Computed values

formula & symmetry & case & measured & functional & remark & ΔE$_{f}$ [eV per atom] \\
\hline
YAlPAs & R3m & - & - & MACE-MPA-0+D3(BJ) (machine-learned potential) & - & -0.65 \\
Sr$_{2}$(VO)$_{3}$(SeO$_{3}$)$_{5}$ & Pnma, No. 62 & - & - & BLYP & - & -1.72 \\
Ni2Ir2Pt & I4/mmm & - & - & DFT-r2SCAN & - & -0.03 \\
Cs$_{3}$LaPu$_{2}$Te$_{6}$ & C2/m, No. 12 & - & - & r2SCAN+rVV10 & - & -1.57 \\
Hf$_{3}$Zr$_{3}$PtSb$_{2}$ & P$\bar{6}$2m, No. 189 & - & - & DFT-HSE06 & doubtful: it includes the strain energy of another functional's geometry & -0.85 \\
Y2Pt4In3Si & P-4m2 & - & - & DFT-r2SCAN & - & -0.79 \\
Sc$_{4}$CSeS & Imma, No. 74 & - & - & MACE-MPA-0 (machine-learned potential) & - & -1.20 \\
BaFe$_{4}$Sb$_{2}$O$_{12}$ & I4/m, No. 87 & - & - & r2SCAN+U & - & -1.92 \\
HgNbSe$_{3}$ & P1, No. 1 & - & - & r2SCAN+rVV10 & - & -0.66 \\
Pd$_{3}$Cu$_{2}$In$_{2}$ & C2/m, No. 12 & - & - & DFT-r2SCAN & - & -0.35 \\
Pb$_{4}$CdSTe$_{4}$ & R$\bar{3}$m, No. 166 & - & - & DFT (LDA) & - & -0.41 \\
Bi$_{2}$WO$_{6}$ & Aea2, No. 41 & - & Bi2WO6 (Pca21): formation enthalpy = -1441 kJ/mol (oxide-melt solution calorimetry) & DFT-r2SCAN & - & -1.84 \\
TiIrSn & F$\bar{4}$3m, No. 216 & - & - & r2SCAN+rVV10 & - & -0.66 \\
Sc$_{2}$RuPt & Fm$\bar{3}$m, No. 225 & - & - & DFT-r2SCAN & - & -1.02 \\
EuSbO2Br & Cmcm & - & - & DFT-r2SCAN & - & -2.16 \\
Rb$_{5}$Li$_{6}$B$_{11}$O$_{22}$ & C2, No. 5 & - & - & DFT-PBEsol & - & -2.39 \\
Cu$_{2}$CdGeSe$_{2}$S$_{2}$ & Fmm2, No. 42 & 1 + 1 superlattice & - & DFT-r2SCAN & - & -0.47 \\
ScNiCoIn & F$\bar{4}$3m, No. 216 & - & - & DFT-PBEsol & - & -0.35 \\
Mg$_{5}$Cu$_{3}$ & Cmmm, No. 65 & - & - & MACE-MPA-0 (machine-learned potential) & - & -0.03 \\
CaAg$_{2}$InS$_{4}$ & I$\bar{4}$2m, No. 121 & - & - & DFT-HSE06 & - & -0.78 \\
TaNb4C5 & Immm & - & - & DFT-r2SCAN & - & -0.65 \\
Ga$_{3}$Te$_{2}$Se & Cmcm, No. 63 & - & - & r2SCAN+rVV10 & - & -0.49 \\
Y2Ti3MnAl4C2 & Fmmm & - & - & rMS-RPBEl & not the ground state; doubtful: it includes the strain energy of another functional's geometry & -0.38 \\
La4AsSe3 & I4/mmm & - & - & r2SCAN+rVV10 & - & -2.19 \\